[DFT (PBE)] Mn4Fe7Ge4 [P-43m]: volume per atom = 12.1 Å3/atom
[DFT (PBE)] CdHfO3 [Cmcm]: volume per atom = 12.7 Å3/atom
[DFT (r2SCAN)] Pt1 Sr2 [R-3m]: volume per atom = 38.8 Å3/atom
[DFT (PBE)] ScFe2Ir5 [I4/mmm]: volume per atom = 14.2 Å3/atom
[DFT (PBEsol)] TiMoN [I41md]: volume per atom = 11.8 Å3/atom
[r²SCAN+rVV10] potassium zirconate [C2/m]: volume per atom = 15.2 Å3/atom; vs expt.: K2ZrO3 (Pnma): volume = 18.20 Å³/atom (diffraction)
[DFT (r2SCAN)] Cd1 Mg1 S4 Si1 [I-4]: volume per atom = 22.8 Å3/atom
[r²SCAN+rVV10] I7 Li1 O18 [P3]: volume per atom = 15.2 Å3/atom
[CHGNet 0.3.0 (machine-learned potential)] C3 Ge2 Si4 Zr1 [R3m], at 3 GPa (remark: doubtful: it relaxed to a cell whose proportions differ from the given one's by over 8%): volume per atom = 13.9 Å3/atom
[SevenNet-l3i5 (machine-learned potential)] wurtzite Si0.5Ge0.5, +2.4% biaxial strain in the (0001) plane: volume per atom = 22.7 Å3/atom
[r²SCAN+rVV10] Br12 Ga4 Rb4 Si1 [P1]: volume per atom = 34.8 Å3/atom
[DFT (LDA)] C3 Ta2 Zr1 [P-3m1]: volume per atom = 11.3 Å3/atom
[CHGNet 0.3.0 (machine-learned potential)] 211 MAX phase Ti2AlC, +1.5% biaxial strain in the (0001) plane: volume per atom = 14.2 Å3/atom
[DFT (LDA)] Al2 N1 P1 [R3m]: volume per atom = 14.5 Å3/atom
[r²SCAN+U] Ba1 Co2 O8 P2 [R-3]: volume per atom = 12.2 Å3/atom; vs expt.: volume = 12.15 Å³/atom (298 K, diffraction)
[DFT (r2SCAN)] Rh2HfAl [Fm-3m]: volume per atom = 15.3 Å3/atom
[r²SCAN+U] K3NiO2(O2) [P-1]: volume per atom = 17.1 Å3/atom
[r²SCAN+rVV10] As3 Ba2 Br1 P4 [P21/m]: volume per atom = 27.1 Å3/atom
[hybrid DFT (HSE06)] potassium disulfate [C2]: volume per atom = 17.2 Å3/atom; vs expt.: K2S2O7 (C2/c): volume = 14.95 Å³/atom (diffraction)
[DFT (r2SCAN)] Au1 Li1 Mg1 Rh1 [F-43m]: volume per atom = 14.5 Å3/atom
[DFT (r2SCAN)] Co3 Mn3 Sn2 [Amm2], -2% biaxial strain in the (001) plane (remark: doubtful): volume per atom = 14.6 Å3/atom
[DFT (r2SCAN)] lanthanum trifluoride [P63cm]: volume per atom = 13.7 Å3/atom; vs expt.: volume = 13.62 Å³/atom (diffraction)
[rev-vdW-DF2] NaZrS2 [R-3m]: volume per atom = 19.6 Å3/atom
[PET-OMat-S (machine-learned potential)] Ga6 Y1 [Pm-3m]: volume per atom = 30.1 Å3/atom; vs expt.: Ga6 Y1 (P4/nbm): volume = 19.07 Å³/atom (diffraction)
[DFT (r2SCAN)] indium manganite [Cc]: volume per atom = 11.3 Å3/atom
[PET-OMat-S (machine-learned potential)] Mn1 Rb1 Te2 [I-4m2], +3% biaxial strain in the (001) plane: volume per atom = 35.7 Å3/atom
[r²SCAN+D3(BJ)] C5 Ge2 Si5 [Cm]: volume per atom = 15.2 Å3/atom
[DFT (r2SCAN)] Fe2 Ge2 Lu1 [P4/nmm]: volume per atom = 16.1 Å3/atom
[DFT (PBE)] Ge1 Li1 Mg1 [P-62m]: volume per atom = 18.5 Å3/atom
[r²SCAN+rVV10] Pt1 Sr1 [Cmcm]: volume per atom = 25.9 Å3/atom
[r²SCAN+rVV10] RbNa2H2F [I-4m2]: volume per atom = 17.5 Å3/atom
[r²SCAN+rVV10] SmN [Fm-3m]: volume per atom = 16.0 Å3/atom; vs expt.: volume = 16.08 Å³/atom (diffraction)